First-principles data

r2SCAN meta-GGA run on Ag5Zn2Ga2 (P-1, #2) finished: E_hull = 56 meV atom⁻¹, atomisation energy per atom = 2.53 eV atom⁻¹, total DOS at the Fermi energy = 0.28 per eV per atom, γ_band = 5.85 mJ/(mol K²), ρ = 9.12 g/cm3
r2SCAN meta-GGA run on CaPd2P2 (P4/nmm) finished: E_hull = 94 meV atom⁻¹, atomisation energy per atom = 4.24 eV atom⁻¹, total DOS at the Fermi energy = 0.40 per eV per atom, γ_band = 4.70 mJ/(mol K²), ρ = 6.07 g/cm3; vs experiment: CaPd2P2 (I4/mmm): Sommerfeld coefficient 6.2 mJ/(mol K²) (by low-temperature heat capacity, on a single crystal)
r2SCAN+rVV10 run on CsPuCl14 (C2, #5) finished: E_hull = 114 meV atom⁻¹, atomisation energy per atom = 2.43 eV atom⁻¹, total DOS at the Fermi energy = 0.21 per eV per atom, γ_band = 7.8 mJ/(mol K²), ρ = 3.00 g/cm3, energy of formation including the spin-orbit interaction = -1.019 eV atom⁻¹
r2SCAN meta-GGA run on Au6In3Al (P2_1/m, #11) finished: E_hull = 52 meV atom⁻¹, atomisation energy per atom = 3.35 eV atom⁻¹, total DOS at the Fermi energy = 0.33 per eV per atom, γ_band = 7.7 mJ/(mol K²), ρ = 12.91 g/cm3, energy of formation including the spin-orbit interaction = -0.222 eV atom⁻¹